Calculations on C40 CrSi2 [P6222] (-3% biaxial strain in the (0001) plane) with PET-MAD-S 1.6 (machine-learned potential) yield a lowest ω_opt(Γ) (< 0 if imaginary) of 217.2 cm^-1.
Calculations on a (110) slab of A15 Zr3Au with DFT-r2SCAN yield a surface formation energy of 2.0 J/m^2.
With r2SCAN+rVV10 with HSE06 band edges, we obtain for a missing hydrogen atom (VH) in monoclinic C8H8Cu2N8 [No. 14] (atomic position 4e: 0.07, 0.01, 0.85) (remark: further charges may be stable) a ZPL energy for hole capture by the -1 charge state of 2.71 eV, a Franck–Condon shift for hole capture at charge -1 of 0.40 eV, an average phonon energy ⟨ħω⟩ for hole trapping at a defect of charge -1 of 108 meV, a classical barrier ΔE_b for non-radiative hole capture in the -1 charge state of 3.32 eV, an emission peak energy for radiative hole capture in charge state -1 of 2.31 eV and a photoluminescence linewidth at 300 K for recombination of a valence-band hole with the defect in charge state -1 of 0.50 eV.
Calculations on Fe2AuAl [I4/mmm] with DFT-r2SCAN yield an imaginary part of the interband dielectric function at 0.5 eV of 50, an imaginary part of the interband dielectric function at 0.75 eV of 39, an imaginary part of the interband dielectric function at 1 eV of 23, an imaginary part of the interband dielectric function at 1.25 eV of 21, an imaginary part of the interband dielectric function at 1.5 eV of 23 and an imaginary part of the interband dielectric function at 2 eV of 17.
With DFT-r2SCAN, we obtain for cubic Sr6AmO8 [No. 225] a Sr-site V_zz of 5.57 ×10²¹ V/m², a η_Q(Sr) of 0.93, an absolute value of the nuclear quadrupole coupling constant of strontium of 41.1 MHz and a frequency of the uppermost Sr NQR line of 6.34 MHz.
With DFT-r2SCAN, we obtain for monoclinic Nb2V2W3 [No. 12] a formation energy per atom of 0.0 eV/atom.
Calculations on hexagonal TlNpO2(CO3) [No. 194] with DFT-r2SCAN yield a formation energy per atom of -2.2 eV/atom.
Calculations on cubic Ba2ZrPdO6 [No. 225] with BEEF-vdW yield an incompressibility of 140 GPa.
With HSE06+BSE, we obtain for SrMg2H6 [P4/mmm] a n(589 nm) with excitonic effects of 2.070.
With DFT (LDA), we obtain for a zinc substitutional on aluminum (ZnAl) (site 2 of 5) in trigonal GaAl5As4Sb2 [No. 156] (1 out of 20) (remark: doubtful) a net spin magnetic moment per cell of 0.001 μB and a maximum local spin moment of 0.000 μB.
With DFT-r2SCAN, we obtain for tetragonal ZrPd7Ga2 [No. 139] a Pd–Ga nearest-neighbor distance of 2.51 Å, a nearest-neighbour Pd–Pd distance of 2.82 Å and a Zr–Pd nearest-neighbor distance of 2.82 Å.
With DFT-HSE06, we obtain for antisite aluminum on the lithium sublattice (AlLi) in spodumene (LiAlSi2O6) a charge-state transition level (+2/+1) referenced to the VBM of 5.34 eV, a charge-state transition level (+2/+1) under the CBM of 2.20 eV, a charge-state transition level (+1/0) referenced to the VBM of 5.52 eV, a charge-state transition level (+1/0) under the CBM of 2.02 eV, a charge-state transition level (0/−2) referenced to the VBM of 6.34 eV and a charge-state transition level (0/−2) under the CBM of 1.20 eV.
Calculations on Nb12AlSn3 [Pmmm] with DFT-r2SCAN yield a niobium 4d occupation number per atom of 4.3, an occupied Nb 4d band centre relative to E_F of -1.79 eV, an aluminum 3p occupation number per atom of 2.2, an occupied Al 3p band centre relative to E_F of -2.41 eV, a tin 5s occupation number per atom of 1.2 and an occupied Sn 5s band centre relative to E_F of -8.34 eV.
With G0W0+BSE, we obtain for rhombohedral CsZn2BO3Cl2 [No. 155] a binding energy E_b of the lowest-energy direct exciton of 1.095 eV, an energy of the first bright exciton of 6.197 eV and a n(589 nm) with excitonic effects of 1.601.
With r2SCAN+U, we obtain for CuSnTeO6 [C2/c] a ⟨μ_spin(Cu)⟩ including induced moments of 1 μB.
With DFT-r2SCAN, we obtain for a titanium substitutional on tantalum (TiTa) in tetragonal Ta2Ir2Au [No. 127] (25% Ti doping) a lattice parameter along the a axis of 7.544 Å, a c of 2.928 Å, a mean dopant-site bond length (CN = 12) of 2.867 Å and an atomic volume change ΔΩ/Ω_0 of -1.352 %.
With r2SCAN+rVV10, we obtain for NaAgNpCl6 [P-31c] a net magnetization of 0.15 T.
With B3LYP, we obtain for tetragonal Ga2AlN3 [No. 119] (at 2.5 GPa) a computed band-gap energy of 4.3 eV. As measured, Ga2AlN3 (alloy, P63mc) has a band gap of 4.09 eV (film, photoluminescence peak).
Calculations on rhombohedral SnP2S6 [No. 146] (calculated at 600 K) with r2SCAN+rVV10 yield a median phonon mean free path for heat conduction of 38 nm, a median v_g (heat carriers) of 2.9 km/s and a κ-weighted median phonon relaxation time of 11 ps.
Calculations on triclinic LiBi2Cl7 [No. 2] with r2SCAN shifted to the HSE06 gap + SOC yield a direct-transition absorption onset at α = 1 × 10⁴ cm⁻¹ of 3.51 eV, a computed absorption onset energy minus bandgap of 0.21 eV, a direct-transition absorption onset at α = 10 × 10⁴ cm⁻¹ of 3.60 eV, an absorption coefficient at 589 nm from direct transitions of 0.00 per μm and a photovoltaic efficiency limit of a 0.5 μm film from direct optical transitions of 1.2 %.
With r2SCANh, we obtain for CuInTe2 [I-42d] a V/N of 30 Å³/atom. As measured, it has a volume of 29.33 Å³/atom (diffraction).
Calculations on Ge on Si's site in amorphous Si2N2O (mean over sites) with DFT-r2SCAN (remark: the same calculation in HSE06 failed its lab check in oxides; a learned potential made the glass) yield a charge-state transition level (+1/0) referenced to the VBM of -0.08 eV, a charge-state transition level (0/−1) referenced to the VBM of 3.16 eV, a charge-state transition level (−1/−2) referenced to the VBM of 2.23 eV and a charge-state transition level (0/−2) referenced to the VBM of 2.70 eV.
With DFT-r2SCAN, we obtain for orthorhombic Ba3Al2N4 [No. 52] an elastic stiffness C11 of 142 GPa, an elastic stiffness C12 of 46.8 GPa, an elastic stiffness C13 of 72.1 GPa, an elastic stiffness C22 of 196 GPa, an elastic stiffness C23 of 24.2 GPa and an elastic stiffness C33 of 132 GPa.
With r2SCAN + SOC, we obtain for free holes in orthorhombic bismuth tungsten oxide [No. 36] a Seebeck coefficient S at T = 900 K and doping concentration 1e+18 cm⁻³ of 851 uV/K, a Seebeck coefficient S at T = 900 K and doping concentration 1e+19 cm⁻³ of 653 uV/K, a Seebeck coefficient S at T = 900 K and doping concentration 1e+20 cm⁻³ of 455 uV/K and a Seebeck coefficient S at T = 900 K and doping concentration 1e+21 cm⁻³ of 259 uV/K.
With DFT-PBEsol, we obtain for cubic Co4Ti3Fe [No. 229] a lowest ω_opt(Γ) (< 0 if imaginary) of 63.70 cm^-1.
Calculations on tetragonal Na2CdSnSe4 [No. 82] with DFT-PBEsol yield a lowest ω_opt(Γ) (< 0 if imaginary) of 39.53 cm^-1, an orientationally averaged electronic relative permittivity ε_r,∞ of 5.526 and an orientationally averaged refractive index in the long-wavelength limit of 2.351.
Calculations on Sr2Mg6Al3 [P-62m] with DFT-r2SCAN yield an absolute value of the nuclear quadrupole coupling constant of aluminum of 3.18 MHz and a frequency of the uppermost Al NQR line of 0.858 MHz.
With r2SCAN+D3(BJ)-ATM+SOC, we obtain for C14H4Br6N4 [P-1] (remark: doubtful) a hole conductivity effective mass (directional harmonic mean) of 2.250 m_0.
With DFT-HSE06, we obtain for orthorhombic lanthanum dititanate [No. 36] a computed smallest direct band-gap energy E_g,dir of 4.54 eV. As measured, La2Ti2O7 (monoclinic perovskite, P21) has a band gap of 3.8 eV.
With RPBE, we obtain for a (0001) slab of hexagonal ReRu3 [No. 194] an E_ads of CO (RPBE) of -1.691 eV.
Calculations on monoclinic Rb2Cr2NpS6 [No. 12] with DFT-HSE06 yield a computed band-gap energy of 2.5 eV.
Calculations on monoclinic RhVSe4 [No. 8] with r2SCAN+rVV10 yield a Rh 4d contribution to N(E_F) in states per eV per Rh atom of 0.028, a V 3d contribution to N(E_F) in states per eV per V atom of 0.41 and a Se 4p contribution to N(E_F) in states per eV per Se atom of 0.076.